formula & space group & case & functional & remark & volume [Å³/atom] & lab value \\
\hline
ordered Sn$_{0.5}$Si$_{0.5}$F$_3$ & R$\bar{3}$m, #166 & - & r2SCAN+rVV10 & - & 11.6 & - \\
Na4MnSbO6 & P1 & - & r2SCAN+U & - & 11.4 & - \\
Na$_2$BeGeS$_4$ & I$\bar{4}$, #82 & - & DFT-r2SCAN & - & 20.7 & - \\
CaFeAs$_2$O$_7$ & P2$_1$/c, #14 & - & r2SCAN+U & - & 13.5 & - \\
SrNiRhGe$_2$ & P4/nmm, #129 & - & DFT-r2SCAN & - & 17.8 & - \\
MgCd$_5$Se$_2$Te$_4$ & P3m1, #156 & - & DFT-PBEsol & - & 31.9 & - \\
YRhIn2 & Cmcm & +1.6% biaxial strain in the (100) plane & r2SCAN+SOC & - & 21.8 & - \\
Rb$_2$PtS$_2$ & Immm, #71 & - & r2SCAN+SOC & - & 26.4 & volume 26.33 Å³/atom (diffraction) \\
B3 BeSe & - & - & rVV10 & - & 17.6 & - \\
Cs$_2$SbO$_3$F & I4mm, #107 & - & SevenNet-0 (machine-learned potential) & - & 20.4 & - \\
WPdNi$_4$ & F$\bar{4}$3m, #216 & - & r2SCAN+rVV10 & - & 11.7 & - \\
Ag$_3$Cu$_2$NiIn$_2$ & R3m, #160 & - & PET-OMAD-S (machine-learned potential) & - & 15.5 & - \\
ordered In$_{0.25}$Ga$_{0.75}$As$_{0.25}$P$_{0.75}$ & R3m, #160 & - & DFT-PBEsol & - & 22.0 & - \\
orthorhombic Cu$_2$Pd$_2$Pt$_2$FeCr & #21 & - & r2SCAN+rVV10 & not the ground state & 13.6 & - \\
B2 CuZr & - & - & DFT-r2SCAN & - & 17.2 & - \\
TiAgAl$_2$ & P4/mmm, #123 & - & PET-OMAD-S (machine-learned potential) & - & 15.8 & - \\